Within r2SCAN, tetragonal La2Ag3Al4Sn in P-4m2, #115 is found to have a D(EF) with spin-orbit interaction of 0.37 per eV per atom.
triclinic (C12H14N2)Cl2 in P-1, #2 was studied in r²SCAN+rVV10, where its Cl 3p orbital occupancy per atom equals 5.7 and its chlorine 3p band centre (filled states only, valence band top at zero) equals -0.32 eV.
Mg3Ga2Al3 in P63/mmc was studied in r2SCAN, where its volume-normalised absorption cross-section of a small spherical particle in water over 400–700 nm equals 6.1 μm²/μm³ and its volume-normalised absorption cross-section of a small spherical particle in water over 700–1350 nm equals 1.8 μm²/μm³.
tetragonal USn in P4/mmm, #123 was studied in PBEsol, where its volume equals 22.6 Å^3/atom.
tetragonal La2MgPd4Ga3 in P-4m2, #115 was studied in r2SCAN, where its reflectance (λ = 450 nm) equals 43 %, its reflectance (λ = 550 nm) equals 53 %, its reflectance (λ = 633 nm) equals 62 % and its reflectance (λ = 650 nm) equals 65 %.
defect chalcopyrite HgGa2Se4 was studied in HSEsol, where its theoretical band-gap energy equals 1.85 eV. Experiment gives HgGa2Se4 (I-4) a band gap of 1.95 eV (single crystal, photoelectric measurements).
Within r2SCAN, ScUS3 in Cmcm (at 300 K) is found to have a third- to second-order force ratio F3/F2 in percent at classical thermal displacements of 16, a percentage contribution of four-phonon processes to the scattering of heat-carrying phonons of 9 and a percentage contribution of tunneling to thermal conductivity of 3.
Within r2SCAN, V_C (q = 0) in hexagonal Zr4C2BiP in P-6m2, #187 (C-rich) is found to have an energy of formation of 2.79 eV.
Within r2SCAN, CoRuSi in Pnma is found to have a volume of 12.0 Å^3/atom.
Mg5PdIn2 in I4/mmm (+1% biaxial strain in the (001) plane, other dimensions held) was studied in r2SCAN, where its mean nearest-neighbour distance equals 3.046 Å, its shortest Mg–neighbor distance in the first coordination shell equals 3.046 Å and its longest Mg–neighbour distance in the first coordination sphere equals 3.134 Å.
triclinic BaCaLaSbO6 in P-1, #2 was studied in r2SCAN, where its G-modulus equals 47.1 GPa, its Young's modulus equals 126 GPa, its Poisson coefficient equals 0.34, its mass per unit volume equals 5.82 g/cc, its incompressibility K equals 127 GPa and its universal anisotropic index equals 0.86.
Within r2SCAN, ScZr2Rh in P4mm is found to have a slope of ln(magnetic moment) vs. ln(volume) of 0.21 and an incompressibility K of 102 GPa.
Within r²SCAN+rVV10, cubic Rb2LiLuBr6 in Fm-3m, #225 is found to have a theoretical minimum direct energy gap of 4.86 eV.
Within ωB97X, V_Ti (q = 0) (site 2 of 2) in monoclinic TiSi2C3 in Cm, #8 (48-atom cell) is found to have a theoretical width of the largest electronic gap close to EF of 5.773 eV and a theoretical gap between the highest occupied and lowest unoccupied levels of 5.773 eV.
rhombohedral IrCo in R3m, #160 was studied in SevenNet-l3i5 (machine-learned potential) (remark: not the ground state), where its arithmetic mean of the Voigt and Reuss shear moduli equals 125.3 GPa, its Young's modulus (Voigt–Reuss–Hill average) equals 328.1 GPa, its C11 equals 536.0 GPa, its C12 equals 238.8 GPa, its C13 equals 141.3 GPa and its C33 equals 481.3 GPa.
TiRuTe in F-43m was studied in r2SCAN (remark: signs depend on the cell's orientation), where its electronic contribution to the Pockels coefficient r41 equals 0.43 pm/V.
rhombohedral MgIr5 in R32, #155 was studied in r2SCAN, where its unscreened free-carrier plasma energy ħω_p equals 3.40 eV, its lowest of the three principal unscreened plasma energies equals 3.06 eV, its −Re(ε)/Im(ε) at a wavelength of 633 nm equals 0.09, its αs (opaque sample) equals 31 %, its T_vis of a 10 nm film equals 12 % and its width of the hyperbolic region equals 0.00 eV.
orthorhombic LaYNi10 in Pmmm, #47 was studied in r2SCAN, where its Ni 3d orbital occupancy per atom equals 8.8 and its occupied Ni 3d band center relative to the Fermi level equals -1.94 eV.
Within HSE06, orthorhombic CsFeMoO5 in P212121, #19 is found to have a theoretical band-gap energy of 4.17 eV.
A (101)-oriented surface of tetragonal Cu2CoBr4 in I-42m, #121 (14.8 Å film) was studied in HISS, where its magnetic moment per atom equals 0.43 μB per atom.
O_F in tetragonal Ba2InO3F in P4/nmm, #129 was studied in r²SCAN with HSE06 band edges (remark: further charges may be stable), where its ZPL energy for electron capture by the 0 charge state equals 2.92 eV, its reorganization energy for electron capture by the q = 0 defect equals 1.03 eV, its ⟨ħω⟩ (e⁻ capture, initial q = 0) equals 38 meV, its lower bound on the Huang–Rhys factor S for electron capture in charge state 0 equals 26.7, its classical ΔEb for nonradiative electron capture at charge 0 equals 0.87 eV and its photoluminescence peak energy for radiative recombination of a conduction-band electron with the defect in charge state 0 equals 1.89 eV.
Within r2SCAN, triclinic CuGa2SeS3 in P1, #1 is found to have a stiffness matrix element C24 of 2.7 GPa, a stiffness matrix element C25 of 0.9 GPa, a stiffness matrix element C26 of 2.6 GPa, a stiffness matrix element C34 of -1.9 GPa, a stiffness matrix element C35 of -1.5 GPa and a stiffness matrix element C36 of 0.1 GPa.
Ge_O in Föppl-structure LiO (1 in 16) was studied in DD-PBE0, where its theoretical width of the largest electronic gap close to EF equals 3.487 eV, its theoretical gap between the highest occupied and lowest unoccupied levels equals 0.000 eV, its cell spin magnetic moment equals 2 Bohr magnetons and its largest local magnetic moment (spin contribution) equals 0.267 Bohr magnetons. Experiment gives undoped LiO (P63/mmc) an optical gap of 3.0 eV (powder, 295 K, UV/Vis diffuse reflectance).
monolayer MoTe2/Sb (01-12) was studied in r²SCAN+rVV10, where its unrelaxed W_sep equals 0.387 J m-2, its equilibrium interlayer distance deq equals 3.464 Å, its contact work function equals 4.249 eV and its vacuum-level shift ΔE_vac upon sheet adsorption equals 0.059 eV.
Within HSE06, monoclinic V8CrMo3 in C2/m, #12 is found to have a D(E) averaged from about 0.4 eV below to about 0.4 eV above EF of 0.842 states/eV per atom.
tetragonal ScHf4Fe5 in P4/mmm, #123 was studied in r2SCAN, where its unscreened free-carrier plasma energy ħω_p equals 3.99 eV, its lowest of the three principal unscreened plasma energies equals 3.64 eV, its lowest plasmon frequency equals 16.09 eV, its αs (opaque sample) equals 49 %, its T_vis of a 10 nm film equals 21 % and its width of the hyperbolic region equals 0.00 eV.
Within PBE0, B_Si–Al_Si in α-quartz SiO2 (remark: the host may rearrange around Al_Si–B_Si(0)) is found to have a binding energy (energy cost of separating the pair) for Al_Si (q = 0) + B_Si (q = 0) → (Al_Si-B_Si) (q = 0) of 1.31 eV.
hexagonal BaPdO3 in P63mc, #186 (+1.2% uniaxial strain along [11-20]) was studied in PBEsol, where its strain energy Es equals 0.654 meV/atom and its uniaxial normal stress (compression negative) equals 1.167 GPa.
Within HSE06, rhombohedral BaCaSn2O6 in R32, #155 is found to have a mass per unit volume of 6.353 g/cc, a mean nearest-neighbour distance of 2.150 Å, a lattice parameter along the a axis of 5.740 Å, a unit cell dimension c of 14.04 Å and a mean distance d_avg of the 3 nearest atoms from the Ca site of 2.409 Å.
Within r²SCAN+rVV10, glassy Sc0.5Ta0.5O2 (remark: a learned potential made the glass) is found to have a constant-volume specific heat (harmonic approximation, 500 K) of 0.457 J/g·K and a constant-volume specific heat (harmonic approximation, 600 K) of 0.473 J/g·K.
Fe6Ti4O15 in P-1 was studied in r²SCAN+U shifted to the HSE06 gap, where its n∞ equals 2.41, its high-frequency dielectric constant equals 5.82, its real refractive index (589 nm) equals 2.41, its long-wavelength refractive-index anisotropy equals 0.201, its birefringence at 589 nm equals 0.227 and its lowest photon energy with direct absorption coefficient α_dir ≥ 1 μm⁻¹ equals 1.36 eV.
Within r2SCAN, Sn2ClF3 in P213 is found to have a square root of the per-axis mean-square displacement (MSD) of Sn at 0 K of 0.047 Å, a square root of the per-axis mean-square displacement (MSD) of Cl at 0 K of 0.073 Å and a square root of the per-axis mean-square displacement (MSD) of F at 0 K of 0.070 Å.